Calculated properties

1. La₃BaTe₄ (space group Cmmm, #65): r²SCAN+rVV10 ΔE_hull 33 meV atom⁻¹, cohesive energy per atom 4.99 eV atom⁻¹, electronic DOS g(EF) 0.58 per eV per atom, band-structure Sommerfeld coefficient γ_band 10.88 mJ/(mol K²), ρ_calc 6.21 g/cm³, ΔEf with SOC -1.871 eV atom⁻¹
2. cubic ReO₃ (space group Pm-3m, #221): PBEsol with the coupling to phonons electronic specific heat coefficient γ 2.40 mJ/(mol K²); vs measured: Sommerfeld coefficient = 2.8 mJ/(mol K²) (below 4 K, by quasi-adiabatic calorimetry, on a single crystal)
3. InCu₂Mg (space group Fm-3m, #225): PBEsol softest optical mode frequency at q = 0 (negative if unstable) 107.1 1/cm, average linear thermal expansion coefficient at 300 K 20.62 ppm/K, Grüneisen parameter at 300 K 2.267, constant-pressure heat capacity at 300 K 99.56 J/(mol K), entropy at 298.15 K 151.68 J/(mol K)
4. Ca₂SeS (space group R-3m, #166): r2SCAN 50 K vibrational entropy 8.4 J/(mol K), 100 K vibrational entropy 36.8 J/(mol K), 200 K vibrational entropy 89.2 J/(mol K), 298 K vibrational entropy 125.2 J/(mol K), 600 K vibrational entropy 192.8 J/(mol K), 1000 K vibrational entropy 243.2 J/(mol K)
5. Ni3BeSi4 (space group P-1): PBEsol+DMFT at 600 K with a fixed double counting magnetic-ion contribution to the states at the poorer edge of the DMFT gap (0 if there is no gap or a wide band sets it) 0.00 %, electronic heat capacity coefficient by DMFT 4.0 mJ/(mol K²)
6. NaMg₃C₄O₁₂ (space group R32, #155): r2SCAN ΔE_hull 36 meV atom⁻¹, cohesive energy per atom 5.55 eV atom⁻¹, electronic DOS g(EF) 0.33 per eV per atom, band-structure Sommerfeld coefficient γ_band 15.8 mJ/(mol K²), ρ_calc 2.73 g/cm³
7. MoZrSi (space group Pmmn, #59): r2SCAN ΔE_hull 77 meV atom⁻¹, cohesive energy per atom 6.01 eV atom⁻¹, electronic DOS g(EF) 0.49 per eV per atom, band-structure Sommerfeld coefficient γ_band 3.48 mJ/(mol K²), ρ_calc 6.99 g/cm³
8. Mn₂WV₂ (space group R-3m, #166): PBEsol+DMFT γel 16.535 mJ/(mol K²)
9. Ga₂Zn₃La₃ (space group Cmcm, #63): r2SCAN ΔE_hull 26 meV atom⁻¹, cohesive energy per atom 3.27 eV atom⁻¹, electronic DOS g(EF) 0.60 per eV per atom, band-structure Sommerfeld coefficient γ_band 11.28 mJ/(mol K²), ρ_calc 6.58 g/cm³
10. Mn₂GeC (space group P6₃/mmc, #194): r2SCAN ΔE_hull 69 meV atom⁻¹, cohesive energy per atom 4.56 eV atom⁻¹, electronic DOS g(EF) 0.12 per eV per atom, band-structure Sommerfeld coefficient γ_band 1.12 mJ/(mol K²), ρ_calc 7.20 g/cm³
11. ThCu₂K₂S₄ (space group C2/m, #12): r2SCAN 50 K vibrational entropy 39.6 J/(mol K), 100 K vibrational entropy 117.0 J/(mol K), 200 K vibrational entropy 238.5 J/(mol K), 298 K vibrational entropy 320.4 J/(mol K), 600 K vibrational entropy 472.5 J/(mol K), 1000 K vibrational entropy 586.8 J/(mol K)
12. ScWN2 (space group P-1): r²SCAN+rVV10, harmonic band-edge frequency ratio f_upper/f_lower of the first phononic bandgap calculated with r2SCAN (1 if no gap exists) 1.02, r2SCAN ZPE 73.3 meV atom⁻¹, vibrational contribution to the entropy at 298 K using the r²SCAN functional 66.8 J/(mol K)
13. Al₅Ga₃La₂ (space group P-4m2, #115): r2SCAN ΔE_hull 44 meV atom⁻¹, cohesive energy per atom 3.90 eV atom⁻¹, electronic DOS g(EF) 0.48 per eV per atom, band-structure Sommerfeld coefficient γ_band 11.3 mJ/(mol K²), ρ_calc 4.98 g/cm³
14. AlHf₂Ge (space group P2₁/m, #11): r2SCAN ΔE_hull 53 meV atom⁻¹, cohesive energy per atom 5.66 eV atom⁻¹, electronic DOS g(EF) 0.44 per eV per atom, band-structure Sommerfeld coefficient γ_band 4.12 mJ/(mol K²), ρ_calc 10.26 g/cm³, ΔEf with SOC -0.614 eV atom⁻¹
15. CrSO₄F (space group C2/c, #15): r²SCAN+U 100 K vibrational entropy 25.2 J/(mol K), 200 K vibrational entropy 70.0 J/(mol K), 298 K vibrational entropy 110.6 J/(mol K), 600 K vibrational entropy 203.7 J/(mol K), 1000 K vibrational entropy 284.9 J/(mol K)
16. Rh₂FeO₆ (space group P-31m, #162): r²SCAN+U ΔE_hull 137 meV atom⁻¹, electronic DOS g(EF) 0.39 per eV per atom, band-structure Sommerfeld coefficient γ_band 8.19 mJ/(mol K²), ρ_calc 6.36 g/cm³
17. Ni₂TiScH₆ (space group Amm2, #38): r2SCAN ΔE_hull 12 meV atom⁻¹, cohesive energy per atom 3.64 eV atom⁻¹, electronic DOS g(EF) 0.31 per eV per atom, band-structure Sommerfeld coefficient γ_band 7.3 mJ/(mol K²), ρ_calc 4.95 g/cm³
18. Au₂AgRhSr₈ (space group P2/m, #10): r2SCAN ΔE_hull 24 meV atom⁻¹, cohesive energy per atom 2.84 eV atom⁻¹, electronic DOS g(EF) 0.59 per eV per atom, band-structure Sommerfeld coefficient γ_band 16.8 mJ/(mol K²), ρ_calc 4.43 g/cm³, ΔEf with SOC -0.381 eV atom⁻¹
19. β-Cu2V2O7 (space group C2/c): r2SCAN mean atomic volume Vat (T = 300 K) 13.36 A^3/atom, ρ(300 K) 3.85 g/cm³, static-lattice bulk modulus 70 GPa, B(0 K) 68 GPa, B(300 K) 67 GPa, constant-pressure heat capacity at 300 K 204 J/(mol K); vs measured: volume = 13.30 Å³/atom (diffraction), density = 3.869 g/cm³ (β (ziesite), calculated from X-ray cell), bulk modulus = 53.9 GPa (single crystal, single-crystal X-ray diffraction in helium)
20. LuHfB₄ (space group Pmmm, #47): PET-OMAD-S (machine-learned potential) softest optical mode frequency at q = 0 (negative if unstable) 142.8 1/cm, average linear thermal expansion coefficient at 300 K 10.30 ppm/K, Grüneisen parameter at 300 K 2.645, constant-pressure heat capacity at 300 K 105.96 J/(mol K), entropy at 298.15 K 99.42 J/(mol K)
21. AlCuTeSe (space group I2₁2₁2₁, #24): r2SCAN Cv(50 K) 34.4 J/(mol K), Cv(100 K) 63.2 J/(mol K), Cv(200 K) 86.0 J/(mol K), Cv(298 K) 92.8 J/(mol K), Cv(600 K) 98.0 J/(mol K), Cv(1000 K) 99.2 J/(mol K)
22. Zn₂SeS (space group P3m1, #156): r2SCAN 50 K vibrational entropy 14.8 J/(mol K), 100 K vibrational entropy 44.4 J/(mol K), 200 K vibrational entropy 95.2 J/(mol K), 298 K vibrational entropy 130.8 J/(mol K), 600 K vibrational entropy 198.0 J/(mol K), 1000 K vibrational entropy 248.0 J/(mol K)
23. PbCo₂La₂ (space group R-3m, #166): PBEsol+DMFT γel 6.115 mJ/(mol K²)
24. Au₂NiFe (space group P4mm, #99): r2SCAN ΔE_hull 78 meV atom⁻¹, cohesive energy per atom 4.02 eV atom⁻¹, electronic DOS g(EF) 0.44 per eV per atom, band-structure Sommerfeld coefficient γ_band 4.12 mJ/(mol K²), ρ_calc 14.48 g/cm³, ΔEf with SOC 0.017 eV atom⁻¹